formula  symmetry  method  calculated smallest valence-to-conduction band separation at the same k-point [eV]  calculated fundamental gap including spin–orbit effects [eV]  D_calc [g/cm3]  E_compound − E_competing phases [meV atom⁻¹]  experimental value
bismuth indium sulfide (BiInS3)  Pnma  HSE06+D3  2.34  1.79  6.11  -2  BiInS3 (Pnma): band gap = 1.3 eV (film, 500 nm, optical absorption)